| Formula | Symmetry | Case | Method | Average volume per atom [Å3/atom] | measured |
|---|---|---|---|---|---|
| Mg3ZnO4 | Pmn21 | - | hybrid DFT (HSE06) | 11.8 | - |
| SnAu3RbSi2Te6 | P3 | - | r2SCAN+rVV10 | 32.2 | - |
| AlCoIrTa | R3m | under biaxial strain of -2% in the (110) plane | DFT (PBEsol) | 13.7 | - |
| NiH2I2 | C2/m | - | r2SCAN+U+rVV10 | 24.1 | - |
| rubidium hexachloroplumbate (Rb2PbCl6) | Fm-3m | - | PBEsol+SOC | 29.5 | volume = 29.46 Å³/atom (diffraction) |
| calcium ferrite-type CaAl2O4 | Pnma | - | CHGNet 0.3.0 (machine-learned potential) | 9.7 | CaAl2O4 (P21/c): volume = 12.73 Å³/atom (diffraction) |
| ZnPtSr | P63/mmc | - | SevenNet-l3i5 (machine-learned potential) | 23.8 | - |
| Zn3Ni | Pm-3m | - | DFT (r2SCAN) | 12.6 | - |
| pyrargyrite silver thioantimonite | - | - | PET-OMAD-S (machine-learned potential) | 21.3 | volume = 21.91 Å³/atom (diffraction) |
| TlLiRbCl3 | P21/m | - | r2SCAN+rVV10 | 31.1 | - |
| InCaTlSe3 | Cmcm | - | r2SCAN+rVV10 | 29.1 | - |
| Ba3Li4Si2N6 | C2/m | - | DFT (r2SCAN) | 13.4 | - |
| Cs2OHF | P21/m | - | DFT (r2SCAN) | 23.4 | - |
| ordered Sn0.2Si0.3Ge0.5 | R3m | - | hybrid DFT (HSE06) | 24.2 | - |
| Zn2La6C | P21/c | - | DFT (r2SCAN) | 30.0 | - |
| Cr4FeNaS8 | Cm | - | DFT (r2SCAN) | 18.9 | - |
| AlB2N2P | I-4m2 | ε_[110] = -1.5%, uniaxial | DFT (PBEsol) | 9.2 | - |
| Mo6TbSe8 Chevrel phase | - | - | DFT (r2SCAN) | 20.6 | - |
| Mn6Zn2CN | P4/mmm | - | DFT (r2SCAN) | 12.5 | - |
| Ag3P11 | Cm | -1.5% biaxial strain in the (001) plane | PET-OMat-S (machine-learned potential) | 20.5 | unstrained Ag3P11 (Cm): volume = 20.31 Å³/atom (diffraction) |
| SnTiBa2O6 | P4/mmm | - | PBEsol+U | 13.4 | - |
| La2Pd4Zn3 | Cmce | - | DFT (r2SCAN) | 18.9 | - |
| silver aluminium selenide (AgAlSe2) | P-4m2 | under biaxial strain of +0.75% in the (001) plane | PET-OMAD-S (machine-learned potential) | 24.2 | unstrained AgAlSe2 (I-42d): volume = 23.83 Å³/atom (diffraction) |
| InTi6Ge | P-6m2 | - | hybrid DFT (HSE06) | 16.8 | - |